Measurements on TiSi2 (Fddd) find a = 4.8, b = 8.27, c = 8.55 Å (quoted from Rosenkranz and Frommeyer, on the paper's own axes). Measurements on unstrained TiSi2 (orthorhombic, Fddd) find a density of 4150 kg/m³. At the DFT (PBEsol) level, C54 TiSi<sub>2</sub> [Fddd] (uniaxial [010] strain of +0.75%) shows a unit cell dimension a of 4.759 Å, a b-axis length of 8.243 Å, a c lattice constant of 8.494 Å, a ρ<sub>calc</sub> of 4.148 g/cc, a mean nearest-neighbor separation of 2.523 Å and a d<sub>min</sub>(Ti–first shell) of 2.536 Å.
According to r²SCAN+rVV10, PrB<sub>2</sub>O<sub>4</sub>Cl [P-1] has a modulus of elasticity in shear of 41 GPa and a Young's modulus of elasticity of 107 GPa.
According to r²SCAN+rVV10, CuAuBr<sub>4</sub> [P4<sub>2</sub>/m] has a magnetic moment per atom of 0.0 μ_B/atom.
At the rev-vdW-DF2 level, SnPSe<sub>3</sub> [C2/m] (remark: doubtful: the gap is so narrow that the bands may be inverted) shows an electron band mass of 0.19 mₑ.
According to DFT (r2SCAN), CdGeO3 [R32] has a magnetic moment per atom of 0.0 μ_B/atom.
As measured, YGa2 (P6/mmm) at ambient pressure has a volume of 21.10 Å³/atom (diffraction). At the PET-OMat-S (machine-learned potential) level, YGa<sub>2</sub> [P6/mmm] (at 2 gigapascals) shows a volume of 20 Å³/atom.
According to LAK, Li<sub>4</sub>MgP<sub>2</sub> [Pmm2] has a ρ<sub>calc</sub> of 1.76 g/cc.
According to DFT (PBE), Sr6SnPbO2 [Fm-3m] has a G<sub>Hill</sub> of 34.87 GPa, a polycrystalline Young's modulus (Hill) of 82.27 GPa, a highest Γ-point phonon frequency of the simulation cell of 301.8 cm^-1, a Hill-averaged Poisson ratio of 0.180, a polycrystalline longitudinal sound velocity of 4.122 km s⁻¹ and a S-wave velocity of the polycrystalline material of 2.576 km s⁻¹.
According to r²SCAN+rVV10, AgCoS<sub>2</sub> [P6<sub>3</sub>/mmc] has a ρ<sub>calc</sub> of 5.67 g/cc, an energy relative to the most stable decomposition products of -29 meV atom⁻¹ and a cohesive energy (E<sub>coh</sub>) of 3.99 eV atom⁻¹.
In the lab, unstrained ZnSnP2 (chalcopyrite, I-42d) shows a Debye temperature of 352 K. At the DFT (PBE) level, ZnSnP<sub>2</sub> [I-42d] (in the ZnSnAs<sub>2</sub> lattice) shows a single-crystal elastic constant C44 of 39.95 GPa, a Hill-averaged Poisson ratio of 0.141, a polycrystalline longitudinal sound velocity of 4.510 km s⁻¹, a S-wave velocity of the polycrystalline material of 2.915 km s⁻¹ and an elastic-constant Debye temperature T<sub>D</sub> of 320.5 K.
At the vdW-DF-cx level, 3C-SiC (+4.5% strain along the [111] axis, no transverse cell relaxation) shows a strain energy per atom of 33.26 meV atom⁻¹ and a uniaxial tensile stress (negative in compression) of 21.42 GPa.
Measurements on C (diamond, Fd-3m) at ambient pressure find a Poisson's ratio of 0.07 (298 K), a longitudinal speed of sound of 18 km/s (293 K), a transverse speed of sound of 12.8 km/s and a Debye temperature of 1860 K. At the DFT (PBE) level, C [Fd-3m] (at 6 GPa) shows a Hill-averaged Poisson ratio of 0.079, a polycrystalline longitudinal sound velocity of 18.11 km s⁻¹, a S-wave velocity of the polycrystalline material of 12.25 km s⁻¹ and an elastic-constant Debye temperature T<sub>D</sub> of 2238 K.
According to spin-polarised G0W0@HSE06 (with PBEsol+U's spin-orbit coupling added), RbLiMnO2 [P-4m2] (start: HSE06) has a G0W0(HSE06) quasiparticle gap including SOC of 2.23 eV, a conduction-band-edge exchange splitting ΔE<sub>ex</sub> (G₀W₀/HSE06 + SOC) of 0.00 eV and an offset of the lowest unoccupied d level above the conduction band edge from HSE06-based G₀W₀ including spin-orbit coupling of 3.38 eV.
According to r²SCAN+D3(BJ), a sheet of Ga2TeSe [P63mc] (4 layers) has a cleavage energy of 0.3 J/m2.
At the DFT (PBEsol) level, defect chalcopyrite ZnGa<sub>2</sub>S<sub>4</sub> (in the CdGa<sub>2</sub>S<sub>4</sub> lattice) shows a directionally averaged hole effective mass (harmonic mean) of 0.481 mₑ.
At the DFT (r2SCAN) level, YBe2 [Fd-3m] shows a volume of 15 Å³/atom.
Measurements on Li2P2S6 (C2/m) find a volume of 20.67 Å³/atom (diffraction). At the r²SCAN+D4 level, Li<sub>2</sub>P<sub>2</sub>S<sub>6</sub> [C2/m] shows a volume of 21 Å³/atom.
At the DFT (r2SCAN) level, ordered Mg<sub>0.25</sub>Hg<sub>0.75</sub> [Pm-3m] shows a ρ<sub>calc</sub> of 11.64 g/cc, a cohesive energy (E<sub>coh</sub>) of 0.84 eV atom⁻¹ and a total DOS at the Fermi energy of 0.33 per eV per atom.
According to hybrid DFT (HSE06), LaMoBO<sub>6</sub> [P2<sub>1</sub>] has a calculated E<sub>g</sub> (direct) of 5.51 eV and a ρ<sub>calc</sub> of 4.91 g/cc.
According to DFT (r2SCAN), PdAl [P2<sub>1</sub>3] has a volume of 14 Å³/atom.
At the PET-OMat-S (machine-learned potential) level, TaVC [P3m1] shows a lowest Γ-point phonon frequency excluding acoustic modes (imaginary reported as negative) of 171.2 cm^-1.
At the DFT (r2SCAN) level, Na<sub>2</sub>Au [Pnma] shows a ρ<sub>calc</sub> of 5.64 g/cc, an energy relative to the most stable decomposition products of 43 meV atom⁻¹, a cohesive energy (E<sub>coh</sub>) of 2.10 eV atom⁻¹ and a total DOS at the Fermi energy of 0.38 per eV per atom.
According to DFT (r2SCAN), Ba<sub>2</sub>ZnWO<sub>6</sub> [Fm-3m] has a ρ<sub>calc</sub> of 7.67 g/cc, an energy relative to the most stable decomposition products of -17 meV atom⁻¹ and a cohesive energy (E<sub>coh</sub>) of 5.76 eV atom⁻¹.
According to DFT (PBE), Cd2B2O5 [P-1] has a ρ<sub>calc</sub> of 4.94 g/cc, an energy relative to the most stable decomposition products of -5 meV atom⁻¹ and a cohesive energy (E<sub>coh</sub>) of 5.14 eV atom⁻¹.